DFT results

At the PBEsol level, FeZn₂Cu (P4/mmm, No. 123) (remark: without LO-TO splitting) shows a top optical phonon of 264 cm-1.
At the r2SCAN level, Sr₂SnS₄ (Ama2, No. 40) shows a mean static permittivity of 10.8, a mean polar phonon of 28 meV and a mean phonon of 22 meV.
According to r2SCAN+rVV10, CuSn2As3 (Cc) has a density of 5.77 g/cm³, an energy above competing phases of -27 meV/atom, a cohesive energy of 3.47 eV/atom and a states at Fermi level of 0.01 per eV per atom.
At the r2SCAN level, CoIr₂Te₆ (C2/m, No. 12) shows a bulk modulus of 81 GPa.
At the HSE06 level, a defect pair of a Mg dopant on an Al site and a F dopant on an O site in rhombohedral perovskite LaAlO₃ (remark: a level of F_O–Mg_Al may be missing) shows a net spin moment (charge +2) of 2 μB, a net spin moment (charge +1) of 1 μB and a net spin moment (charge 0) of 0 μB.
According to r2SCAN, Li₅NbO₅(110) (C2/m, No. 12) (half a layer of O termination above 2 Li) has an outer atoms move out from slab middle (O) of -0.03 Å.
At the vdW-DF3-opt2 level, GaSiAsSe (R3m, No. 160) shows a volume of 23.8 Å³/atom.
At the r2SCAN level, MgGaF₅ (C2/c, No. 15) (-3.6% biaxial strain in the (100) plane, other dimensions held) shows a mean electron mass of 0.58 m_e.
At the PBEsol level, Ti₈Fe₃Ag (P4/mmm, No. 123) shows an energy of formation of -0.23 eV/atom.
According to evGW@r2SCAN, LaNbO₄ (P4/nbm, No. 125) has a calculated band gap of 6.27 eV. Experiment gives LaNbO4 (monoclinic fergusonite, C2/c) a band gap of 4.35 eV (powder, UV-vis diffuse reflectance).
At the r2SCAN+rVV10 level, PbScInBr₆ (P312, No. 149) shows a hole mass (in the ab plane) of 1.3 m_e and a hole mass (along c) of 13 m_e.
At the PBEsol level, Pb₄CdS₂Se₃ (R3̄m, No. 166) (on the lattice of Pb4MgS2Se3) shows a calculated band gap of 0.29 eV.
According to r2SCAN, La₃Au₇Ga₄ (C2/m, No. 12) has a states at the Fermi level per eV per atom of its element (La 5d) of 0.88, a states at the Fermi level per eV per atom of its element (La 4f) of 0.10, a states at the Fermi level per eV per atom of its element (Au 5d) of 0.11, a states at the Fermi level per eV per atom of its element (Ga 4s) of 0.052 and a states at the Fermi level per eV per atom of its element (Ga 4p) of 0.66.
According to derived from r2SCAN and from the RPA on formation and cohesion (on r2SCAN's orbitals), HfZr2C3 (P-3m1) has an excess of the RPA's formation energy over the functional's of -0.002 eV per atom.
According to r2SCAN+rVV10, MgGeF₄ (C2, No. 5) has a hole mass (along b) of 1.4 m_e, a hole mass (at 17° from c) of 4.5 m_e and a hole mass (at 17° from the normal to the bc plane) of 15 m_e.
At the r2SCAN+rVV10 level, CuGa2(SeO3)4 (P21/c) shows a hole mass (along c) of 22 m_e.